Q: What does PBEsol give for Mg3Sb2 in P-3m1 (-1.5% biaxial strain in the (0001) plane)?
A: The lowest zone-center optical phonon frequency (negative if imaginary) is 77.79 cm-1, the average lattice thermal conductivity at 300 K is 1.492 W m-1 K-1, the κ<sub>lat</sub> ⊥ c at 300 K is 1.588 W m-1 K-1, the c-axis lattice thermal conductivity at 300 K is 1.298 W m-1 K-1 and the average κ<sub>L</sub> at 300 K (isotopically pure) is 1.496 W m-1 K-1.
In experiments on Mg3Sb2 (P-3m1), the thermal conductivity is 1.4 W/(m K) (300 K, lattice part, p-type, approximate) and the thermal conductivity is 1.4 W/(m K) (300 K, lattice part, undoped p-type, approximate). In experiments on unstrained Mg3Sb2 (P-3m1), the thermal conductivity is 1.55 W/(m K) (single crystal, in the basal plane, steady state below 300 K).

Q: What does LDA give for AlTi<sub>3</sub>C in Pm-3m?
A: The lowest zone-center optical phonon frequency (negative if imaginary) is 230.3 cm-1.

Q: What does PET-OMat-S (machine-learned potential) give for Ag<sub>2</sub>K<sub>2</sub>SeTe in P4mm (biaxial ε<sub>∥</sub> = +1%, (001) plane)?
A: The lowest zone-center optical phonon frequency (negative if imaginary) is 19.45 cm-1.

Task: estimate the r²SCAN+D3(BJ) result for zinc-blende AlAs in F-43m (+0.75% biaxial strain in the (110) plane).
Answer: lowest zone-center optical phonon frequency (negative if imaginary) 358.4 cm-1